compound	symmetry	system	method	average volume per atom [Å³ per atom]	expt.
marcasite-type ruthenium ditelluride	-	spin-restricted	r²SCAN+rVV10	23	RuTe2 (Pnnm): volume 22.66 Å³/atom (diffraction)
orthorhombic antimony(III) sulfide	-	uniaxial [001] strain of -1.5%	r²SCAN+D3(BJ)	24	unstrained Sb2S3 (Pnma): volume 24.25 Å³/atom (173 K, diffraction)
Ce1 Cu1 Ge1	P63/mmc	-	r²SCAN	21	volume 21.15 Å³/atom (diffraction)
N1 Sc2 Si2 Y2	I4/mmm	-	r²SCAN+SOC	20	-
Cl8 Cr1 Na5	Cmmm	-	r²SCAN+U+rVV10	24	-
Rb3LiSe2	Ibam	-	r²SCAN+rVV10	33	-
C8 Ce1 Pa4 Y3	R-3m	-	HSE	17	-
Ag1 Ca1 Ni1	Imma	-	r²SCAN	18	-